{"formula": "VOCl", "sg": "Pmmn", "xc": "r2SCAN+U", "calculated minimum direct energy gap [eV]": 1.63, "observed": "band gap 2.0 eV"}
{"formula": "MoS2: monolayer MoS2 with 1 Mo, 1 O and 2 H added, structure 41fffc", "xc": "PBEsol", "E − E_start [eV]": -0.55}
{"formula": "Nb2AlC MAX phase", "sg": "P63/mmc", "xc": "r²SCAN", "calculated E_gap [eV]": 0.00, "observed": "band gap 0 eV (a metal, no gap)"}
{"formula": "YZr3N5", "sg": "Cm", "xc": "r²SCAN", "net magnetic moment μ [μB/atom]": 0.00}
{"formula": "SnP3", "sg": "R-3m", "xc": "r2SCAN, from the optical spectrum", "Drude plasma frequency [eV]": 3.69}
{"formula": "Ba3SnS4", "sg": "R3m", "xc": "r2SCAN+rVV10", "volume [Å³/atom]": 31.4}
{"formula": "K2ZnGeS4", "sg": "I-4", "xc": "r²SCAN", "net magnetic moment μ [μB/atom]": 0.00}
{"formula": "CsHgCoF6", "sg": "I-4m2", "case": "transition: Néel", "xc": "PBE force theorem", "θCW (magnetic force theorem) [K]": -261, "magnon bandwidth from the magnetic force theorem [meV]": 41, "force-theorem magnon velocity [km s⁻¹]": 26.1}
{"formula": "rutile-type SiO2", "case": "under 2.5 GPa pressure", "xc": "GGA-PBEsol", "lowest Γ-point phonon frequency excluding acoustic modes (imaginary reported as negative) [cm⁻¹]": 213.4, "average κL at 300 K [W/m·K]": 90.22, "κph(300 K) perpendicular to the c axis [W/m·K]": 71.29, "c-axis component of the lattice thermal conductivity tensor at 300 K [W/m·K]": 128.1, "directionally averaged lattice thermal conductivity at 300 K without isotope scattering [W/m·K]": 92.37, "observed": "SiO2 (P42/mnm) at ambient pressure: thermal conductivity 80 W/(m K) (single crystal, 295 K, time-domain thermoreflectance)"}
{"formula": "hexagonal Na3Sb", "sg": "P63/mmc", "xc": "GGA-PBEsol", "harmonic average of the effective mass of holes over crystal directions [m₀]": 0.184}
{"formula": "In2P2S6", "sg": "R3", "xc": "r2SCAN+rVV10", "volume [Å³/atom]": 24.2}
{"formula": "CaRuRhP2", "sg": "P4/nmm", "xc": "r²SCAN", "volume [Å³/atom]": 15.9}
{"formula": "Ba2PdTiO6", "sg": "Fm-3m", "xc": "r²SCAN", "electron band mass [m₀]": 0.38}
{"formula": "Cs2AgLaCl6", "sg": "Fm-3m", "xc": "r²SCAN", "bulk modulus [GPa]": 26}
{"formula": "PrReOsB2", "sg": "Fdd2", "xc": "r²SCAN", "calculated density [g/cm³]": 11.62, "D(EF) [per eV per atom]": 0.498}
{"formula": "Rb2CaSnPo4", "sg": "I-42m", "xc": "r2SCAN+rVV10", "bulk modulus [GPa]": 17}
{"formula": "Zr3TiO8", "sg": "P1", "xc": "r²SCAN", "volume [Å³/atom]": 11.4}
{"formula": "1T-HfSe2", "sg": "P-3m1", "case": "2D sheet, 5L", "xc": "PBE+D3(BJ)", "energy of cleavage [J/m^2]": 0.49}
{"formula": "B32 LiGa", "xc": "r²SCAN", "remark": "without LO-TO splitting", "ω_max(Γ) [cm⁻¹]": 365}
{"formula": "AgBr", "sg": "P63/mmc", "xc": "HSE", "calculated minimum direct energy gap [eV]": 2.55, "observed": "AgBr (phase not stated): smallest direct gap 4.44 eV (4.2 K, exciton peak plus binding energy, optical absorption)"}
{"formula": "Sr3Al2Si2", "sg": "Immm", "xc": "phonons alone in r2SCAN, at 300 K", "electronic mean free path ℓ at T = 300 K calculated with r²SCAN [nm]": 8.5}
{"formula": "Cs2GaH4I", "sg": "P21/m", "xc": "HSE", "calculated minimum direct energy gap [eV]": 5.21}
{"formula": "TlCoMn3O8", "sg": "Cm", "xc": "r2SCAN+rVV10", "calculated density [g/cm³]": 6.89, "E_hull (compound itself excluded from the hull) [meV atom⁻¹]": -33, "cohesive energy (E_coh) [eV/atom]": 4.96}
{"formula": "PtSbS", "sg": "Pca21", "xc": "r²SCAN", "spectral bandwidth of optical hyperbolicity [eV]": 0.17, "CIE 1976 a,b chroma": 5, "lightness in CIE L*a*b* colour space": 73, "a*": 3, "b*": 4, "lowest plasma energy Ep over electric-field directions [eV]": 1.65}